{"compound": "tetragonal TaPt₂", "space_group": "I4/mmm, tetragonal", "method": "r2SCAN", "cell volume per atom [Å³/atom]": 16.1, "experimental value": "TaPt2 (Cmcm): volume = 15.90 Å³/atom (diffraction)"}
{"compound": "hexagonal SrI₂", "space_group": "P-62m, hexagonal", "method": "PBEsol", "cell volume per atom [Å³/atom]": 36.3, "experimental value": "SrI2 (Pbca): volume = 41.45 Å³/atom (diffraction)"}
{"compound": "LaPtAuPb2", "space_group": "P4/nmm", "method": "PET-MAD-S 1.6 (machine-learned potential)", "cell volume per atom [Å³/atom]": 25.2}
{"compound": "Cs2CuMnI3Cl3", "space_group": "Fmm2", "method": "r2SCAN", "cell volume per atom [Å³/atom]": 34.1}
{"compound": "tetragonal MgSn₃O₄", "space_group": "I4mm, tetragonal", "method": "r2SCAN+D3(BJ)", "cell volume per atom [Å³/atom]": 17.0}
{"compound": "B2As", "space_group": "C2/m", "method": "r2SCAN+rVV10", "cell volume per atom [Å³/atom]": 12.8}
{"compound": "orthorhombic GdIrSi", "space_group": "Pnma, orthorhombic", "method": "r2SCAN", "cell volume per atom [Å³/atom]": 18.2}
{"compound": "orthorhombic RbO₂Cl", "space_group": "Cmcm, orthorhombic", "method": "PBEsol", "cell volume per atom [Å³/atom]": 20.0}
{"compound": "monoclinic CaCrO₂I", "space_group": "C2/m, monoclinic", "method": "r2SCAN+U", "cell volume per atom [Å³/atom]": 20.8}
{"compound": "GdNi2P2", "space_group": "I4/mmm", "method": "r2SCAN", "cell volume per atom [Å³/atom]": 14.1}
{"compound": "monoclinic K₂Na₂ZrS₃Se", "space_group": "Cm, monoclinic", "method": "PBEsol", "cell volume per atom [Å³/atom]": 34.7}
{"compound": "cubic Ti₆IrGa", "space_group": "Pm-3, cubic", "method": "r2SCAN", "cell volume per atom [Å³/atom]": 16.0}
{"compound": "Mg2SiO4", "space_group": "Fd-3m", "system": "+3% uniaxial strain along [111]", "method": "r2SCAN", "cell volume per atom [Å³/atom]": 9.5, "experimental value": "unstrained Mg2SiO4 (Fd-3m): volume = 9.36 Å³/atom (diffraction)"}
{"compound": "monoclinic Ti₄Si₃Ge", "space_group": "P2/m, monoclinic", "method": "PBEsol", "cell volume per atom [Å³/atom]": 14.6}
{"compound": "Sc2SeTe2", "space_group": "R-3m", "method": "r2SCAN+rVV10", "cell volume per atom [Å³/atom]": 27.5}
{"compound": "WMo", "space_group": "C2/m", "method": "r2SCAN", "cell volume per atom [Å³/atom]": 15.8}
{"compound": "rhombohedral Ba₁₁Zr₅Sb₆O₃₃", "space_group": "R3m, rhombohedral", "method": "r2SCAN", "cell volume per atom [Å³/atom]": 15.2}
{"compound": "tetragonal BaAgSn", "space_group": "P4/nmm, tetragonal", "method": "SOGGA", "cell volume per atom [Å³/atom]": 29.8}
{"compound": "monoclinic Ta₂Pt₂S₆TeSe", "space_group": "Cm, monoclinic", "method": "PBEsol", "cell volume per atom [Å³/atom]": 19.7}
{"compound": "rhombohedral CrSeS", "space_group": "R3m, rhombohedral", "method": "r2SCAN+rVV10", "cell volume per atom [Å³/atom]": 19.5}
{"compound": "monoclinic Pb₂Cd₂SeSTe₂", "space_group": "Pm, monoclinic", "method": "r2SCAN", "cell volume per atom [Å³/atom]": 28.2}
{"compound": "rhombohedral La₂ScAlO₆", "space_group": "R-3, rhombohedral", "method": "r2SCAN", "cell volume per atom [Å³/atom]": 12.1}
{"compound": "rhombohedral Pb₃MgSe₂Te₂", "space_group": "R3m, rhombohedral", "system": "(10-10) in-plane biaxial strain of -1%", "method": "LDA", "cell volume per atom [Å³/atom]": 27.9}
{"compound": "triclinic PbCdGe₂Cl₈", "space_group": "P-1, triclinic", "method": "r2SCAN+rVV10", "cell volume per atom [Å³/atom]": 27.5}
{"compound": "CrIr3", "space_group": "Pm-3m", "method": "r2SCAN", "cell volume per atom [Å³/atom]": 13.8}
{"compound": "trigonal CdZn₃O₄", "space_group": "P3m1, trigonal", "method": "r2SCAN", "cell volume per atom [Å³/atom]": 12.8}
{"compound": "trigonal Nb₂C", "space_group": "P-3m1, trigonal", "system": "(10-10) in-plane biaxial strain of +2.4%", "method": "HISS", "cell volume per atom [Å³/atom]": 14.2}
{"compound": "Zr8FeNiCo2", "space_group": "P4212", "system": "2 + 2 superlattice", "method": "EAM (force field)", "remark": "doubtful: it relaxed to a cell whose proportions differ from the given one's by over 8%", "cell volume per atom [Å³/atom]": 18.0}
{"compound": "tetragonal MoPt₃Cu₂", "space_group": "P4/mmm, tetragonal", "method": "optB88-vdW", "cell volume per atom [Å³/atom]": 14.4}
{"compound": "triclinic C₁₀H₁₈N₄O₄S₃", "space_group": "P-1, triclinic", "method": "r2SCAN+rVV10", "cell volume per atom [Å³/atom]": 9.9}
{"compound": "monoclinic Mg₃YLu₃Co₂", "space_group": "Pm, monoclinic", "method": "PET-OMat-S (machine-learned potential)", "cell volume per atom [Å³/atom]": 23.0}
{"compound": "V2C", "space_group": "R-3m", "method": "HSE06", "cell volume per atom [Å³/atom]": 10.7, "experimental value": "V2C (Pbcn): volume = 10.99 Å³/atom (diffraction)"}